Simulation summary

Formula; Space group; measured; Method; Result
K2 O7 Se2; C2/c, #15; -; DFT-r2SCAN; "electron DOS mass m_de 0.76 m₀; CB effective density of states at 300 K 1.7e+19 cm⁻³; E_CB2 − E_CB1 0.67 eV; hole mass 22 m₀; m_h* (DOS) 19 m₀; valence band effective density of states N_v at 300 K 2e+21 cm⁻³"
Ag1 K1 S2 Se1 Zr1; P2_1/m, #11; -; DFT-r2SCAN; "electron DOS mass m_de 1.3 m₀; CB effective density of states at 300 K 3.7e+19 cm⁻³; E_CB2 − E_CB1 0.20 eV; hole mass 0.80 m₀; m_h* (DOS) 1.4 m₀; valence band effective density of states N_v at 300 K 4.3e+19 cm⁻³"
Br6 Cs2 In1 Ti1; C2/m, #12; -; r2SCAN+U+rVV10; "electron DOS mass m_de 4.1 m₀; CB effective density of states at 300 K 2.1e+20 cm⁻³; gap to the next-higher conduction band in the same spin channel 0.06 eV; spin splitting between the conduction band edges 0.26 eV; hole mass 1.6 m₀; m_h* (DOS) 3.4 m₀"
B12 Br1 H12 Rb3; R-3m, #166; -; DFT-r2SCAN; "electron DOS mass m_de 0.43 m₀; CB effective density of states at 300 K 7.1e+18 cm⁻³; E_CB2 − E_CB1 0.69 eV; hole mass 3.5 m₀; m_h* (DOS) 8.9 m₀; valence band effective density of states N_v at 300 K 6.7e+20 cm⁻³"
C14H26CuO20S2; P-1, #2; -; r2SCAN+rVV10; "electron DOS mass m_de 14 m₀; CB effective density of states at 300 K 1.4e+21 cm⁻³; gap to the next-higher conduction band in the same spin channel 1.64 eV; spin splitting between the conduction band edges 1.64 eV; hole mass 15 m₀; m_h* (DOS) 13 m₀"
Ba3CaTe4; Cmmm; -; r2SCAN+rVV10; "electron DOS mass m_de 0.63 m₀; CB effective density of states at 300 K 1.3e+19 cm⁻³; E_CB2 − E_CB1 0.04 eV; hole mass 0.64 m₀; m_h* (DOS) 1.4 m₀; valence band effective density of states N_v at 300 K 3.9e+19 cm⁻³"
quadruple perovskite LaCu3Fe4O12; -; -; r2SCAN+U; "electron DOS mass m_de 29 m₀; CB effective density of states at 300 K 3.9e+21 cm⁻³; gap to the next-higher conduction band in the same spin channel 0.00 eV; hole mass 2.2 m₀; m_h* (DOS) 5.3 m₀; valence band effective density of states N_v at 300 K 3.1e+20 cm⁻³"
Ag1 Cl6 Li1 Tc1; P-31c, #163; -; DFT-r2SCAN; "electron DOS mass m_de 7.5 m₀; CB effective density of states at 300 K 5.2e+20 cm⁻³; gap to the next-higher conduction band in the same spin channel 0.00 eV; hole mass 2.6 m₀; m_h* (DOS) 2.4 m₀; valence band effective density of states N_v at 300 K 9.3e+19 cm⁻³"
Ga4 Mg1 S7; Pmn2_1, #31; -; DFT-r2SCAN; "electron DOS mass m_de 0.32 m₀; CB effective density of states at 300 K 4.6e+18 cm⁻³; E_CB2 − E_CB1 0.62 eV; hole mass 1.6 m₀; m_h* (DOS) 5.0 m₀; valence band effective density of states N_v at 300 K 2.8e+20 cm⁻³"
F1 La1 O3 Se1; P2_1/c, #14; -; DFT-r2SCAN; "electron DOS mass m_de 5.0 m₀; CB effective density of states at 300 K 2.8e+20 cm⁻³; E_CB2 − E_CB1 0.00 eV; hole mass 5.1 m₀; m_h* (DOS) 9.5 m₀; valence band effective density of states N_v at 300 K 7.3e+20 cm⁻³"
Li2InSbS4; P2/m; -; DFT-r2SCAN; "electron DOS mass m_de 0.51 m₀; CB effective density of states at 300 K 9.2e+18 cm⁻³; E_CB2 − E_CB1 1.11 eV; hole mass 0.63 m₀; m_h* (DOS) 2.1 m₀; valence band effective density of states N_v at 300 K 7.7e+19 cm⁻³"
La2CrO2Se2; P-1; -; DFT-r2SCAN; "electron DOS mass m_de 2.2 m₀; CB effective density of states at 300 K 8.4e+19 cm⁻³; gap to the next-higher conduction band in the same spin channel 0.36 eV; hole mass 2.8 m₀; m_h* (DOS) 4.5 m₀; valence band effective density of states N_v at 300 K 2.4e+20 cm⁻³"
H1 Mn2 O4; Pmc2_1, #26; -; r2SCAN+U; "electron DOS mass m_de 7.8 m₀; CB effective density of states at 300 K 5.5e+20 cm⁻³; gap to the next-higher conduction band in the same spin channel 0.10 eV; hole mass 4.0 m₀; m_h* (DOS) 4.2 m₀; valence band effective density of states N_v at 300 K 2.1e+20 cm⁻³"
black zinc diphosphide; -; hole mass = 4.27 m_e (along a, exciton reflectivity and transmission spectra); DFT-r2SCAN; "electron DOS mass m_de 0.51 m₀; CB effective density of states at 300 K 9e+18 cm⁻³; E_CB2 − E_CB1 0.16 eV; hole mass 0.43 m₀; m_h* (DOS) 1.2 m₀; valence band effective density of states N_v at 300 K 3.4e+19 cm⁻³"
La2NiIrO6; P21/c; -; r2SCAN+U; "electron DOS mass m_de 2.8 m₀; CB effective density of states at 300 K 1.2e+20 cm⁻³; gap to the next-higher conduction band in the same spin channel 0.00 eV; spin splitting between the conduction band edges 1.79 eV; hole mass 4.2 m₀; m_h* (DOS) 3.6 m₀"
Cs2GeF4; P21/m; -; DFT-r2SCAN; "electron DOS mass m_de 4.0 m₀; CB effective density of states at 300 K 2e+20 cm⁻³; E_CB2 − E_CB1 0.00 eV; hole mass 13 m₀; m_h* (DOS) 14 m₀; valence band effective density of states N_v at 300 K 1.3e+21 cm⁻³"